Within DFT (PBEsol), Ga<sub>3</sub>NPAs (#156) (at 5 GPa) is found to have an a-axis length of 3.618 Å, a c-axis lattice parameter of 9.006 Å, a ρ of 5.353 g/cm³, an avg. NN distance r<sub>NN</sub> of 2.148 Å, a shortest P–neighbor distance in the first coordination shell of 2.270 Å and a first-shell P bond distance (max.) of 2.283 Å. FeCo2Ga (Fm-3m) (at 6 GPa) was studied in r2SCAN meta-GGA, where its a-axis length equals 5.618 Å, its ρ equals 9.118 g/cm³ and its avg. NN distance r<sub>NN</sub> equals 2.433 Å. As measured, FeCo2Ga (Fm-3m) at ambient pressure has a = 5.741 Å (polycrystal, 295 K, powder X-ray diffraction). MgZn5S6 (C222) (-2% uniaxial strain along [001]) was studied in r2SCAN meta-GGA, where its a-axis length equals 5.473 Å, its unit cell dimension b equals 16.43 Å, its c-axis lattice parameter equals 5.320 Å, its ρ equals 3.773 g/cm³, its avg. NN distance r<sub>NN</sub> equals 2.341 Å and its shortest Mg–neighbor distance in the first coordination shell equals 2.418 Å. Ga<sub>2</sub>SiTe (#122) (+2% uniaxial strain along [001]) was studied in r2SCAN meta-GGA, where its a-axis length equals 5.873 Å, its c-axis lattice parameter equals 12.06 Å, its ρ equals 4.710 g/cm³, its avg. NN distance r<sub>NN</sub> equals 2.493 Å, its shortest Ga–neighbor distance in the first coordination shell equals 2.408 Å and its first-shell Ga bond distance (max.) equals 2.408 Å. Pt<sub>2</sub>YCa (#123) (+0.75% uniaxial strain along [001]) was studied in r2SCAN meta-GGA, where its a-axis length equals 3.476 Å, its c-axis lattice parameter equals 7.023 Å, its ρ equals 10.16 g/cm³, its avg. NN distance r<sub>NN</sub> equals 2.985 Å, its shortest Pt–neighbor distance in the first coordination shell equals 2.948 Å and its first-shell Pt bond distance (max.) equals 3.769 Å. Al<sub>6</sub>Cu<sub>2</sub>CoPt (#156) was studied in r2SCAN meta-GGA, where its a-axis length equals 4.121 Å, its c-axis lattice parameter equals 9.944 Å, its ρ equals 6.165 g/cm³ and its avg. NN distance r<sub>NN</sub> equals 2.428 Å. Ag<sub>2</sub>SrTe<sub>2</sub> (#164) was studied in r2SCAN meta-GGA, where its a-axis length equals 4.695 Å, its c-axis lattice parameter equals 7.719 Å, its ρ equals 6.295 g/cm³ and its avg. NN distance r<sub>NN</sub> equals 2.971 Å. NiCoY<sub>2</sub>B<sub>2</sub>N<sub>2</sub> (#115) was studied in r2SCAN meta-GGA, where its a-axis length equals 3.470 Å and its c-axis lattice parameter equals 7.470 Å. Within r2SCAN meta-GGA, a Sn-for-Ga substitution (4-fold site) in Ga<sub>2</sub>Rh<sub>2</sub>Y (#67) (1 in 12) is found to have an a-axis length of 6.028 Å, a unit cell dimension b of 6.018 Å, a c-axis lattice parameter of 9.911 Å, an average nearest-neighbor distance at the 4-coordinate dopant site of 2.607 Å and a lattice volume change on a per-atom basis of 1.343 %. A S-for-Se substitution (site 2 of 6) in InBi<sub>3</sub>Se<sub>6</sub> (#11) (1 in 24) was studied in r2SCAN meta-GGA, where its a-axis length equals 12.53 Å, its unit cell dimension b equals 4.158 Å, its c-axis lattice parameter equals 12.71 Å, its average nearest-neighbor distance at the 4-coordinate dopant site equals 2.941 Å and its lattice volume change on a per-atom basis equals -0.291 %. Zn<sub>4</sub>CdSe<sub>2</sub>Te<sub>3</sub> (#160) (+1% uniaxial strain along [1-100]) was studied in HSE06 hybrid DFT, where its a-axis length equals 4.302 Å, its c-axis lattice parameter equals 52.58 Å, its ρ equals 5.445 g/cm³, its avg. NN distance r<sub>NN</sub> equals 2.577 Å, its shortest Te–neighbor distance in the first coordination shell equals 2.641 Å and its first-shell Te bond distance (max.) equals 2.807 Å. Within r2SCAN meta-GGA, Rh3Zn2Sb (P-3m1) is found to have an a-axis length of 4.341 Å, a c-axis lattice parameter of 5.334 Å, a ρ of 10.71 g/cm³ and an avg. NN distance r<sub>NN</sub> of 2.590 Å. Within DFT (PBEsol), Sn<sub>2</sub>Cu<sub>3</sub>Pd<sub>4</sub> (#12) is found to have an a-axis length of 8.277 Å, a unit cell dimension b of 4.027 Å, a c-axis lattice parameter of 8.166 Å, a ρ of 10.71 g/cm³, an avg. NN distance r<sub>NN</sub> of 2.639 Å and a conventional unit cell angle β of 103.5 degrees. Within DFT (PBEsol), Ni<sub>2</sub>As (#71) is found to have an a-axis length of 3.088 Å, a unit cell dimension b of 3.849 Å, a c-axis lattice parameter of 6.375 Å, a ρ of 8.429 g/cm³ and an avg. NN distance r<sub>NN</sub> of 2.352 Å. Within r2SCAN meta-GGA, Ge3Sn6C (R3m) (at 3 GPa) is found to have an a-axis length of 4.175 Å, a c-axis lattice parameter of 52.06 Å, a ρ of 5.971 g/cm³, an avg. NN distance r<sub>NN</sub> of 2.470 Å, a shortest C–neighbor distance in the first coordination shell of 2.169 Å and a first-shell C bond distance (max.) of 2.169 Å. Within r2SCAN meta-GGA, Ag<sub>7</sub>Cu<sub>2</sub> (#162) is found to have an a-axis length of 4.922 Å, a c-axis lattice parameter of 6.902 Å, a ρ of 10.12 g/cm³, an avg. NN distance r<sub>NN</sub> of 2.771 Å, a shortest Ag–neighbor distance in the first coordination shell of 2.768 Å and a first-shell Ag bond distance (max.) of 2.942 Å. A Bi-for-Mo substitution (site 1 of 2) in MoWSeTe<sub>3</sub> (#156) (1 in 6) was studied in r2SCAN+rVV10, where its a-axis length equals 3.522 Å, its c-axis lattice parameter equals 27.98 Å, its average nearest-neighbor distance at the 6-coordinate dopant site equals 3.009 Å and its lattice volume change on a per-atom basis equals 3.014 %. TaMoAuAl5 (Pmm2) (+0.5% biaxial strain in the (100) plane) was studied in r2SCAN meta-GGA, where its a-axis length equals 3.706 Å, its unit cell dimension b equals 3.829 Å, its c-axis lattice parameter equals 8.799 Å, its ρ equals 8.097 g/cm³, its avg. NN distance r<sub>NN</sub> equals 2.669 Å and its shortest Al–neighbor distance in the first coordination shell equals 2.664 Å. PtAl4Si (R-3m) was studied in r2SCAN meta-GGA, where its a-axis length equals 4.227 Å, its c-axis lattice parameter equals 20.38 Å, its ρ equals 5.232 g/cm³ and its avg. NN distance r<sub>NN</sub> equals 2.517 Å. Within r2SCAN+D3, Au<sub>3</sub>Y (#59) is found to have an a-axis length of 4.984 Å, a unit cell dimension b of 6.128 Å and a c-axis lattice parameter of 5.092 Å. Within r2SCAN meta-GGA, YSe<sub>2</sub> (#129) is found to have an a-axis length of 4.070 Å, a c-axis lattice parameter of 8.304 Å, a ρ of 5.960 g/cm³, an avg. NN distance r<sub>NN</sub> of 2.936 Å and a mean interatomic distance between selenium and its 5 nearest neighbouring atoms of 2.947 Å. Measurements on it find a = 4.014, c = 8.267 Å (single crystal, single-crystal X-ray diffraction). Within r2SCAN meta-GGA, Ni<sub>2</sub>PdPt<sub>2</sub>Fe<sub>2</sub> (#12) is found to have an a-axis length of 8.285 Å, a unit cell dimension b of 3.779 Å, a c-axis lattice parameter of 5.949 Å, a ρ of 13.08 g/cm³, an avg. NN distance r<sub>NN</sub> of 2.576 Å and a conventional unit cell angle β of 98.52 degrees. Within r2SCAN meta-GGA, Nb substituting for Ti (site 4 of 8) in Ti8Al2C3N3 (P3m1) (12.5% Nb) is found to have an a-axis length of 3.029 Å, a c-axis lattice parameter of 23.66 Å, an average nearest-neighbor distance at the 3-coordinate dopant site of 2.188 Å and a lattice volume change on a per-atom basis of 0.938 %. Within DFT (PBEsol), NiFeBaP<sub>2</sub> (#22) is found to have an a-axis length of 5.334 Å, a unit cell dimension b of 5.336 Å, a c-axis lattice parameter of 12.29 Å, a ρ of 5.961 g/cm³ and an avg. NN distance r<sub>NN</sub> of 2.426 Å.